{"compound": "wurtzite ZnO", "space_group": "P63mc", "method": "B3LYP", "computed E_gap [eV]": 2.78, "measured": "band gap = 3.2 eV (bulk)"}
{"compound": "Tl2Ag2ZrSe4", "space_group": "C2/m, monoclinic", "method": "HSE", "computed E_gap [eV]": 0.89}
{"compound": "CsCaBr3", "space_group": "I4/mcm, tetragonal", "method": "HSE", "computed E_gap [eV]": 5.83}
{"compound": "Cs2Te", "space_group": "Pnma, orthorhombic", "method": "DD-r2SCANH with spin-orbit coupling", "computed E_gap [eV]": 3.42, "measured": "band gap = 3.3 eV"}
{"compound": "LiSrBO3", "space_group": "P2_1/c, monoclinic", "method": "r2SCANh", "computed E_gap [eV]": 6.04, "measured": "LiSrBO3 (P21/c): optical gap = 5.81 eV (powder, sol-gel phosphor host, Gd-doped samples studied, diffuse reflectance)"}
{"compound": "Cu2HgGeSeTe3", "space_group": "Cm, monoclinic", "system": "(001) plane strained biaxially by -1.2%", "method": "HSE", "remark": "doubtful", "computed E_gap [eV]": 0.31}
{"compound": "V6PdSb", "space_group": "Pm-3", "method": "WC", "computed E_gap [eV]": 0.00}
{"compound": "LaCuGa3", "space_group": "I4mm, tetragonal", "method": "LDA", "computed E_gap [eV]": 0.00, "measured": "band gap = 0 eV (a metal, no gap)"}
{"compound": "Y6Bi5Sb", "space_group": "C2/m", "method": "r2SCAN+rVV10", "computed E_gap [eV]": 0.00}
{"compound": "C6H2B2Cl2Se4", "space_group": "P-1, triclinic", "method": "DD-r2SCANH", "computed E_gap [eV]": 5.06}
{"compound": "GaAl2BN4(1 0 0) slab", "space_group": "I-4, tetragonal", "system": "thickness t = 6.3 Å", "method": "GGA-PBEsol", "remark": "doubtful: a missing or small moment may come from starting with too little spin, or none", "computed E_gap [eV]": 0.00}
{"compound": "HfZrIr", "space_group": "Pnma, orthorhombic", "method": "r²SCAN", "computed E_gap [eV]": 0.00}
{"compound": "BaSiP2O8", "space_group": "C2/m, monoclinic", "system": "at 1.5 GPa", "method": "GW (G0W0 from HSE06)", "computed E_gap [eV]": 8.73}
{"compound": "CaAgO2", "space_group": "Pmma", "method": "HSE", "computed E_gap [eV]": 0.00}
{"compound": "PbSc2(SeO3)4", "space_group": "P1, triclinic", "method": "r²SCAN", "computed E_gap [eV]": 4.26}
{"compound": "TaNi", "space_group": "P4/mmm, tetragonal", "method": "HSE", "computed E_gap [eV]": 0.00}